DFT results

ScFeB2 [Pnma, No. 62] by r2SCAN → field gradient Vzz (Sc) -1.77 ×10²¹ V/m², field gradient's asymmetry (Sc) 0.71, quadrupole coupling size (Sc) 9.44 MHz, highest NQR line (Sc) 1.91 MHz, field gradient Vzz (Fe) 2.60 ×10²¹ V/m², field gradient's asymmetry (Fe) 0.35
CaLaRu2Si2 [P4mm, No. 99] by r2SCAN → colour CIELAB (L*) 76, colour CIELAB (a*) -1, colour CIELAB (b*) 11, colour CIELAB (C*) 11
MgZnRh2N2 [P4/mmm, No. 123] by WC → energy of formation -0.26 eV per atom
Zn3Ta2O8 [C2/c, No. 15] by HSE06 → calculated band gap 5.46 eV [measured: band gap 4.5 eV (powder, UV-Vis diffuse reflectance)]
Mg2In2Sn [C2/c, No. 15] by r2SCAN → wavelength (dip in reflectance) 410 nm, reflectance (dip in reflectance) 70 %
RbBa(CO3)2 [C2/c, No. 15] by HSE06 → calculated gap of one spin 7.07 eV
RaHBr [P4/nmm, No. 129] by r2SCAN+rVV10 → electron mass (in the ab plane) 0.43 m_e, electron mass (along c) 0.73 m_e
SrTeO4 [Pbcn, No. 60] by a fit to the RPA's screening (on r2SCAN's bands) → inverse range of the screening 1.38 Å⁻¹
SnGeSi8C2 [Cm, No. 8] by PBEsol → Vickers hardness (empirical estimate) 6.236 GPa, longitudinal speed of sound in a polycrystal 6.436 km/s, transverse speed of sound in a polycrystal 3.455 km/s, elastic Debye temperature 441.6 K
CsCl-type CoZr by WC (remark: not the ground state) → density of states within about 0.2 eV of the Fermi level 1.022 states/eV per atom, mean Fermi velocity 3.592 10⁵ m/s, spin polarisation near the Fermi level 8.94 %, largest spin moment on one atom 0.968 μB
CaHAsO4·2H2O [Cc], electrons by r2SCAN+SOC → Seebeck coefficient at 900 K (doping 1e+18 per cm³) -556 μV/K, Seebeck coefficient at 900 K (doping 1e+19 per cm³) -359 μV/K, Seebeck coefficient at 900 K (doping 1e+20 per cm³) -174 μV/K
Ba2Zn2ClF7 [P21/m], holes by r2SCAN+SOC → Seebeck coefficient at 900 K (doping 1e+18 per cm³) 839 μV/K, Seebeck coefficient at 900 K (doping 1e+19 per cm³) 641 μV/K, Seebeck coefficient at 900 K (doping 1e+20 per cm³) 442 μV/K, Seebeck coefficient at 900 K (doping 1e+21 per cm³) 243 μV/K
hexagonal CdTe, strained +2.4% in shear between [11-20] and [1-100] by LDA → mean electron mass 0.06 electron masses [measured: unstrained CdTe (F-43m): electron mass 0.093 m_e (conduction band edge)]
ZnO [P6_3mc, No. 186], (11-20) face, top layer ZnO, then ZnO by r2SCAN → tensile surface stress averaged over directions -0.5 N/m
Pd2InO4 [I4_1/a, No. 88] by r2SCAN → permittivity at 633 nm (ε1) 5.7, permittivity at 633 nm (ε2) 3.0
α-CaAlF5 [C2/c, No. 15], vacant fluorine site (Va_F), at (0.22, 0.02, 0.61), Wyckoff 8f, defect E_form minimized over allowed chemical potentials by r2SCAN with HSE06 band edges → formation energy with Fermi level at valence band top (charge +1) -5.27 eV, formation energy with Fermi level at valence band top (charge 0) 1.86 eV, formation energy with Fermi level at valence band top (charge -1) 10.01 eV
Ta4VN5 [P-6m2, No. 187], neutral vacant tantalum site (Va_Ta) (site 2 of 2), 40-atom host supercell by r2SCAN+D3(BJ) → density of states within about 0.4 eV of the Fermi level 0.155 states/eV per atom, spin polarisation near the Fermi level 9.25 %, net spin moment of the cell 1.134 μB, largest spin moment on one atom 0.393 μB
NaHgPO4 [Cmcm, No. 63], at 300 kelvin by r2SCAN → median free path (heat carriers) 12 nm, median speed (heat carriers) 3.4 km/s, median lifetime (heat carriers) 4.0 ps
Cs3Cd2F7 [I4/mmm] by r2SCAN → energy above hull 0.0 meV/atom, cohesive energy 3.62 eV/atom, density 5.29 g/cm³
Ni2IrZn3 [P-3m1, No. 164] by r2SCAN → colour CIELAB (L*) 81, colour CIELAB (a*) -1, colour CIELAB (b*) 7, colour CIELAB (C*) 7
V2O3(SeO4)2 [C2/c], Si on V's site by r2SCAN with HSE06 band edges → transition level above valence band (+3/+2) 0.48 eV, transition level below conduction band (+3/+2) 3.25 eV, transition level above valence band (0/-1) 3.06 eV, transition level below conduction band (0/-1) 0.68 eV
Ir1−xCox (x = 0.508) [Fm-3m, No. 225], random solid solution by r2SCAN → mixing energy 64.4 meV/atom, interaction parameter 0.257 eV per shared site, net spin moment 1.12 μB/atom, density 16.25 g/cm³, volume above Vegard's law 2.5 %
Ta6NbAl [Cmmm, No. 65] by r2SCAN → volume 17.7 Å³ per atom
Sc2Zr8O19 [P-4m2, No. 115] by r2SCAN → energy above hull 77 meV/atom, cohesive energy 7.39 eV/atom, density 5.66 g/cm³
VO(SO4)·5H2O [Pmn21] by r2SCAN+U+rVV10 → field gradient Vzz (V) 0.99 ×10²¹ V/m², field gradient's asymmetry (V) 0.13, quadrupole coupling size (V) 1.25 MHz, highest NQR line (V) 0.267 MHz, field gradient Vzz (S) 1.28 ×10²¹ V/m², field gradient's asymmetry (S) 0.75
Ru2Sb3P [Pm, No. 6] by r2SCAN → volume 19.8 Å³ per atom
B2 FeCo [Pm-3m, No. 221], Fe 2p XPS peak, reference: LaFePO, in space group 129 by r2SCAN → binding energy from the Fermi level 707.96 eV, binding energy shift 1.16 eV, initial state part of the shift 1.05 eV, screening part of the shift 0.11 eV
KCmMo2O8 [I-4, No. 82] by r2SCAN → energy above hull 10 meV/atom, cohesive energy 5.79 eV/atom, density 5.91 g/cm³, net moment 0.00 μB per formula unit, formation energy with spin-orbit coupling -2.558 eV/atom
Cu4Al3 [R-3, No. 148] by r2SCAN → mean interband ε2 from 800 to 2500 nm 20
K2BiSbO4 [C2] by MACE-MPA-0+D3(BJ) (machine-learned potential) → bulk modulus 32 GPa
RuBrF4 [P1] by r2SCAN+rVV10 → Curie temperature 5.8 K, mean field temperature 17 K, Curie Weiss temperature -20 K, magnon bandwidth 4.4 meV
Sc4WRu5 [P4/mmm], (101) surface, 12.3 Å film by OFR2 → calculated band gap 0.00 eV